| crystal | symmetry | system | functional | result | measured |
|---|---|---|---|---|---|
| tetragonal LaAu₂GaAl intermetallic | P4/nmm | - | r²SCAN | G 38.2 GPa; Young's modulus E 102 GPa; Poisson ratio (ν) 0.33; ρ_calc 10 g/cm3; bulk modulus of elasticity 103 GPa; A_U 0.56 | - |
| orthorhombic thallium indium sulfide TlIn₃S₃ | Pnnm | - | HSE06 | calculated E_g (direct) 1.42 eV | - |
| CdI2-type PdTe₂ | - | - | r²SCAN | length of lattice vector a 4.068 Å; lattice parameter c 5.239 Å | a = 4.024, c = 5.113 Å (113 K, diffraction) |
| monoclinic gadolinium sulfide GdS₂ | P2₁/c | T/K = 300 | r²SCAN | Λ_median of heat-carrying phonons 20 nm; median v_g (heat carriers) 2.4 km s⁻¹; median τ of heat-carrying phonons 8.5 ps | - |